Calculated properties

* Co3CaB2 (space group P6/mmm): r2SCAN magnitude of the Co quadrupole coupling constant 29.7 MHz, highest nuclear quadrupole resonance frequency of cobalt 6.12 MHz, EFG tensor eigenvalue Vzz for B 0.15 ×10²¹ V/m², (Vxx − Vyy)/Vzz at the B site 0.00, magnitude of the B quadrupole coupling constant 0.148 MHz, highest nuclear quadrupole resonance frequency of boron 0.074 MHz
* La6Bi2Te3S (space group C2/m): r2SCAN+rVV10 ħω_p 1.89 eV, Fermi velocity vF (rms) 3.80 ×10⁵ m/s, bulk resistivity × electron mean free path 55.4 ×10⁻¹⁶ Ω m², ωp,min 1.55 eV, ωp,max 2.24 eV, ρ0λ along the best axis 40.7 ×10⁻¹⁶ Ω m²
* Pb2RbIO6 (space group P21/c): r2SCAN electron DOS effective mass 2.2 m₀, NC (300 K) 8.2e+19 cm⁻³, ΔE to next CB 0.00 eV, effective mass (holes) 2.5 m₀, valence-band density-of-states effective mass 3.0 m₀, effective density of states for holes at T = 300 K 1.3e+20 cm⁻³
* LiNbO3-type TiZnO3, Al atom occupying a Ti lattice site (Al_Ti): HSE06 (+/-) defect level above the top of the valence band 0.69 eV, (+/-) defect level below the bottom of the conduction band 3.88 eV
* PbTcO4 (space group P21/c): r2SCAN density of states at the Fermi level with spin-orbit coupling 0.14 per eV per atom
* Sn2Ru2LaCa (space group P4mm): r2SCAN average DOS within approximately ±0.2 eV of the Fermi level 0.571 states/eV per atom, isotropically averaged Drude plasma energy 2.395 eV, in-plane Drude plasma frequency 2.571 eV, c-axis Drude plasma frequency 1.999 eV, direction-averaged ρλ 26.62 10⁻¹⁶ Ω m², in-plane ρ0 × λ (⊥ c) 23.52 10⁻¹⁶ Ω m²
* BaAs2 (space group Pc): r2SCAN+rVV10 and r2SCAN maximum thickness-shear electromechanical coupling coefficient k² 1.6 %, maximum clamped-film piezoelectric constant e31,f 0.33 C/m2, energy-harvesting figure of merit FOM_max 0.57 GPa
* Cu2SiSe3 (space group Cc): r2SCAN+SOC (remark: The undoped crystal's own electrons and holes change the coefficient by 10 μV/K or more up to 10¹⁸ per cm³ at 600 K and up to 10¹⁹ at 900 K, and the second set's often at heavier doping and lower temperature too. Those values, of which some even have their sign reversed, hang on the gap, and on giving electrons and holes the same relaxation time. r2SCAN usually makes a gap too narrow. HSE06 gives these bands a gap of 1.37 eV) relaxation-time-normalized electrical conductivity of the undoped crystal at 600 K 0.0077 ×10¹⁸ per Ω m s, relaxation-time-normalized electrical conductivity of the undoped crystal at 900 K 0.12 ×10¹⁸ per Ω m s
* WV2Ti (space group Fm-3m): r2SCAN wavelength of the reflectance dip 490 nm, reflectance at the local minimum of the reflection spectrum 49 %
* W2C (space group R-3m): r2SCAN cell volume per atom 12.4 Å3/atom
* Hg4Te2SeS (space group I-42m): r2SCAN+rVV10 L* value 64, a* (CIELAB colour) 1, b* 2, C* value in CIELAB color space 2
* filled skutterudite Ru4TbP12: r2SCAN P–P nearest-neighbor distance 2.30 angstrom, minimum Ru–P interatomic distance 2.35 angstrom, minimum Tb–P interatomic distance 3.10 angstrom
* Ga2Pt2NbTa (space group Pm): r2SCAN ⟨q_Bader⟩(Ta) 1.63 e, ⟨q_Bader⟩(Nb) 1.51 e, ⟨q_Bader⟩(Pt) -1.87 e, ⟨q_Bader⟩(Ga) 0.30 e
* Cu2YLaO2Se2 (space group P4mm): r2SCAN cell volume per atom 17.3 Å3/atom
* TaNi4H4 (space group I4/m): PBEsol total magnetic moment per atom 0.00 Bohr magnetons per atom
* NbMoS4 (space group Cmm2): HSE06 calculated band gap of the monolayer 0.72 eV
* antiperovskite Na3OCl, (110) surface, outermost layer a half-occupied layer of Na, subsurface NaOCl: r2SCAN surface energy 0.52 J m⁻²
* HfIn3Sc3Se8 (space group R-3m): PBEsol calculated bandgap energy 0.00 eV
* ordered GeS0.5Se0.5 (space group Pmn21): GW (G₀W₀@PBE) calculated direct band gap 1.433 eV [lab value: GeS0.5Se0.5 (alloy, Pnma): smallest direct gap = 1.38 eV (polarised absorption and photoreflectance)]
* Nb5Si (space group Cmmm): r2SCAN EFG tensor eigenvalue Vzz for Si 0.35 ×10²¹ V/m², (Vxx − Vyy)/Vzz at the Si site 0.44
* SrSiH6 (space group R-3m): r2SCAN+SOC SOC-corrected r2SCAN band gap 2.43 eV
* TaW3 (space group P4/mmm), neutral W vacancy, site 2e at 0 0.5 0.5, W-rich: r2SCAN E_f (unrelaxed) 4.17 eV, change in total magnetization 0.0 μ_B
* Pd4La3Ge4 (space group Immm), neutral La vacancy (V_La), La-rich chemical potentials, position 4j, (x, y, z) = (0.5, 0, 0.35): r2SCAN E_f (unrelaxed) 4.33 eV, change in total magnetization 0.0 μ_B
* SrBiO3 (space group R-3): HSE06 calculated lowest direct bandgap 2.09 eV, bandgap calculated with spin–orbit coupling (SOC) 1.22 eV, calculated minimum direct band gap with spin-orbit coupling 2.02 eV